DFT results

Crystal & Symmetry & Theory & Result & expt. \\
\hline
La-Ni-Cu-Sn compound LaNiCuSn2 & P4/nmm & r2SCAN & energy above hull 0.0 meV/atom; cohesive energy 4.36 eV/atom; states at Fermi level 0.42 per eV per atom; unenhanced Sommerfeld coefficient 4.95 mJ/(mol K²); density 7.96 g/cm³; formation energy with spin-orbit coupling -0.564 eV/atom & - \\
Ag-Rh-Co compound AgRhCo & Pmm2 & PBEsol+DMFT & electronic heat capacity coefficient γ 40.80 mJ/(mol K²) & - \\
Ca-Mg-Co compound CaMg14Co & Pm & r2SCAN & energy above hull 98 meV/atom; cohesive energy 1.85 eV/atom; states at Fermi level 0.39 per eV per atom; unenhanced Sommerfeld coefficient 14.7 mJ/(mol K²); density 2.01 g/cm³ & - \\
PtCu4Au3 & I4/mmm & r2SCAN & energy above hull 0.0 meV/atom; cohesive energy 4.04 eV/atom; states at Fermi level 0.26 per eV per atom; unenhanced Sommerfeld coefficient 4.88 mJ/(mol K²); density 15.19 g/cm³; formation energy with spin-orbit coupling -0.105 eV/atom & - \\
BaSr2Ir & Cm & r²SCAN+rVV10 & energy above hull 69 meV/atom; cohesive energy 3.55 eV/atom; states at Fermi level 0.54 per eV per atom; unenhanced Sommerfeld coefficient 5.08 mJ/(mol K²); density 4.74 g/cm³; formation energy with spin-orbit coupling -0.084 eV/atom & - \\
lanthanum ruthenium nitride La3RuN & Pnma & r2SCAN & energy above hull 16 meV/atom; cohesive energy 5.36 eV/atom; states at Fermi level 0.54 per eV per atom; unenhanced Sommerfeld coefficient 6.35 mJ/(mol K²); density 7.42 g/cm³ & - \\
InBPAs & P3m1 & r2SCAN & entropy at 298.15 K 100.60 J/(mol K) & - \\
magnesium nickel manganese oxide Mg3Ni3MnO8 & R-3m & r²SCAN+U & isochoric heat capacity (50 K) 16 J/(mol K); isochoric heat capacity (100 K) 80 J/(mol K); isochoric heat capacity (200 K) 210 J/(mol K); isochoric heat capacity (298 K) 280 J/(mol K); isochoric heat capacity (600 K) 346 J/(mol K); isochoric heat capacity (1000 K) 363 J/(mol K) & - \\
hexagonal ScRuSi & - & r2SCAN & superconducting gap 0.021 meV; London penetration depth 94 nm; coherence length 3200 nm; Sommerfeld coefficient with phonon enhancement 1.8 mJ/(K² mol of formula units); states of both spins at Fermi level 0.19 per eV per atom; plasma energy 2.4 eV & ScRuSi (Pnma): Sommerfeld coefficient = 12.09 mJ/(mol K²) (from 1.8 to 6 K, from the heat capacity, on a polycrystal) \\
magnesium germanide MgGe2 & R-3m & PET-OMAD-S (machine-learned potential) & lowest optical phonon at the zone centre (negative if imaginary) 162.8 cm⁻¹; mean linear thermal expansion coefficient at 300 K 16.69 10⁻⁶/K; thermal expansion coefficient across the c axis at 300 K 5.829 10⁻⁶/K; thermal expansion coefficient along the c axis at 300 K 38.42 10⁻⁶/K; mean Grüneisen parameter at 300 K 1.431; heat capacity at constant pressure at 300 K 72.45 J/(mol K) & - \\
Ni-Pd compound NiPd5 & Cmmm & PBEsol+DMFT & electronic heat capacity coefficient γ 30.870 mJ/(mol K²) & - \\
Sc-Ga-Al compound ScGaAl2 & P4/mmm & r2SCAN & energy above hull 0.0 meV/atom; cohesive energy 4.01 eV/atom; states at Fermi level 0.30 per eV per atom; unenhanced Sommerfeld coefficient 2.84 mJ/(mol K²); density 4.16 g/cm³ & - \\